{"compound": "C6H8CdN10S2", "space_group": "P21/c", "measured": "volume = 12.19 Å³/atom (293 K, diffraction)", "method": "r2SCAN+rVV10", "volume per atom [Å³ per atom]": 11.4}
{"compound": "CdSe", "space_group": "P63mc", "method": "r2SCAN + spin-orbit coupling", "remark": "The undoped crystal's own electrons and holes change the coefficient by 10 μV/K or more up to 10¹⁸ per cm³ at 900 K, and the second set's often at heavier doping and lower temperature too. Those values hang on the gap, and on giving electrons and holes the same relaxation time. r2SCAN usually makes a gap too narrow. HSE06 gives these bands a gap of 1.43 eV", "S (undoped, 600 K) [uV/K]": -668, "S (undoped, 900 K) [uV/K]": -452}
{"compound": "Al4IrSi2Sr", "space_group": "P4/mmm, no. 123", "method": "r²SCAN", "single-crystal elastic constant C11 [GPa]": 177, "single-crystal elastic constant C12 [GPa]": 58.4, "single-crystal elastic constant C13 [GPa]": 63.8, "single-crystal elastic constant C33 [GPa]": 168, "single-crystal elastic constant C44 [GPa]": 65.8, "single-crystal elastic constant C66 [GPa]": 56.7}
{"compound": "AlIrLaO6", "space_group": "P-31c, no. 163", "system": "193Ir Mössbauer spectroscopy", "method": "r²SCAN", "δ(Ir) relative to metallic Ir [mm/s]": 0.88}
{"compound": "WMoSiGe3", "space_group": "Cm", "system": "+0.5% uniaxial strain along [100]", "method": "r²SCAN", "density of states within about 0.2 eV of the Fermi energy [states/eV per atom]": 0.145, "E(ε) − E(0) [meV/atom]": 0.461, "uniaxial stress (tension positive) [GPa]": 1.948}
{"compound": "rock-salt rubidium fluoride", "measured": "bulk modulus = 30.1 GPa (4.2 K)", "method": "r2SCAN+D4", "incompressibility [GPa]": 31}
{"compound": "tetragonal arsenic pentoxide", "system": "O vacancy (V_O), Wyck. 8b, frac. coords. 0.16 0.26 0.77", "method": "r2SCAN with HSE06 band edges", "remark": "further charges may be stable", "(+2/0) transition level above the valence band [eV]": 1.94, "(+2/0) transition level below the conduction band [eV]": 1.74}
{"compound": "BiC2CsO6", "space_group": "C2/c, no. 15", "method": "r2SCAN shifted to the HSE06 gap + spin-orbit coupling", "threshold energy for direct absorption of 1 per micrometer [eV]": 4.93, "calculated E_onset − E_g [eV]": 0.04, "threshold energy for direct absorption of 10 per micrometer [eV]": 5.02, "α_direct at λ = 589 nm [per μm]": 0.00, "ideal solar cell efficiency for a 0.5 μm thick absorber with direct absorption only [%]": 0.0}
{"compound": "CuGaS2 (copper gallium sulfide)", "space_group": "Pmn21, no. 31", "system": "evaluated at temperature T = 300 K", "method": "r²SCAN", "cutoff frequency for 50% of the phonon heat transport in 100 nm grains [cm-1]": 51, "cutoff frequency for 90% of the phonon heat transport in 100 nm grains [cm-1]": 120}
{"compound": "δ-Al3Pd2", "method": "MACE-MPA-0 (machine-learned potential)", "frequency of the lowest Γ-point optical mode (negative values denote imaginary frequencies) [cm-1]": 124.5}
{"compound": "cubic RbI (100)/orthorhombic Rb2S3 (100) interface", "method": "r2SCAN+rVV10 with HSE06 band edges", "barrier height for holes going from the film to the substrate [eV]": -1.35, "barrier height for electrons going from the substrate to the film [eV]": 0.861}
{"compound": "Ag5Cl12Na", "space_group": "P-1, no. 2", "method": "r2SCAN+rVV10 shifted to the HSE06 gap", "index of refraction at 56° to the a-axis for a wavelength of 589 nm": 2.00, "index of refraction at 589 nm almost perpendicular to the ab-plane": 2.33, "index of refraction at 589 nm along a principal axis tilted 33° from b": 2.86}
{"compound": "La4O4SSe2", "space_group": "Amm2, no. 38", "method": "r²SCAN", "shear modulus G [GPa]": 36, "Young's modulus E [GPa]": 95}
{"compound": "Ca6CoN5", "space_group": "P63/mcm, no. 193", "method": "r2SCAN and HSE06", "low-frequency dielectric constant": 13.3}
{"compound": "LiMgO4V", "space_group": "Cmcm, no. 63", "method": "r2SCAN+rVV10", "ΔH_f [eV per atom]": -2.77}
{"compound": "GeLa5Si2", "space_group": "I4/mcm, no. 140", "method": "r²SCAN", "number of 4p electrons per germanium atom in filled states": 3.0, "occupied Ge 4p band center relative to the Fermi level [eV]": -1.78, "number of 3p electrons per silicon atom in filled states": 2.8, "occupied Si 3p band center relative to the Fermi level [eV]": -2.12}